DFT results

crystal & symmetry & theory & remark & energy of formation [eV/atom] & observed \\
\hline
YInSe2 & R-3m & r2SCAN & - & -1.51 & - \\
Sr2IrO3 & Immm & HSE06 & - & -1.99 & - \\
C$_8$H$_{18}$S$_2$Te & C2/c, #15 & r²SCAN+rVV10 & - & -0.17 & - \\
LuSc3S3O4 & Amm2 & optB86b-vdW & doubtful: it includes the strain energy of another functional's geometry & -2.97 & - \\
Zr2NiSi2 & Immm & PET-OMat-S (machine-learned potential) & - & -0.91 & - \\
AgAlGeTe4 & I-4 & HSE06+D3 & - & -0.24 & - \\
Ta$_2$ScYN$_4$O$_2$ & Cm, #8 & PBEsol & - & -2.00 & - \\
SrC$_2$ (strontium carbide) & Immm, #71 & r2SCAN & - & -0.13 & SrC2 (tetragonal, I4/mmm): formation enthalpy = -75 kJ/mol (298.15 K) \\
ordered Hg$_{0.5}$Zn$_{0.5}$PbTe$_2$ & C2/m, #12 & PBEsol & - & -0.21 & - \\
Cu$_2$GeSSe$_2$ & Cmc2$_1$, #36 & r2SCAN & - & -0.32 & - \\
HfGeCl$_6$ & P$\bar{3}$1c, #163 & r²SCAN+rVV10 & - & -1.72 & - \\
Ba$_3$Sn$_2$MoO$_9$ (barium tin molybdenum oxide) & C2/m, #12 & r²SCAN+U & - & -2.56 & - \\
MgTiF$_6$ (magnesium titanium fluoride) & C2/m, #12 & mBEEF & doubtful & -3.75 & - \\
ordered Li$_2$Mg$_{1.5}$Hg$_{0.5}$HfO$_5$ & C2, #5 & r2SCAN & - & -2.67 & - \\
ordered Mg$_{0.5}$Cd$_{0.25}$Hg$_{0.25}$S$_{0.75}$Se$_{0.25}$ & Pm, #6 & HSE06 & - & -1.03 & - \\
ScTa4C4 & I4/m & r2SCAN & - & -0.78 & - \\
ordered Mg$_{0.75}$Hg$_{0.25}$O & Pmn2$_1$, #31 & r2SCAN & - & -2.20 & - \\
Lu2CoGe6 & Amm2 & r2SCAN & - & -0.40 & - \\
InSnTe (indium tin telluride) & R$\bar{3}$m, #166 & r²SCAN+rVV10 & - & -0.28 & - \\
MnP-type PtGe & Pnma, #62 & vdW-DF3-opt2 & - & -0.45 & formation enthalpy = -91 kJ/mol (by direct synthesis calorimetry) \\
Sr$_2$Au$_2$Bi intermetallic & Immm, #71 & MACE-MPA-0 (machine-learned potential) & doubtful: it relaxed to a cell whose proportions differ from the given one's by over 8% & -0.78 & - \\
RhRb$_4$SCl$_{12}$ & P4/mmm, #123 & r²SCAN+rVV10 & - & -1.41 & - \\
NbRuCo$_2$ intermetallic & P4/mmm, #123 & HSE06 & - & 0.15 & - \\
ScSb$_2$O$_4$Cl & P4/mmm, #123 & HSE06 & - & -2.04 & - \\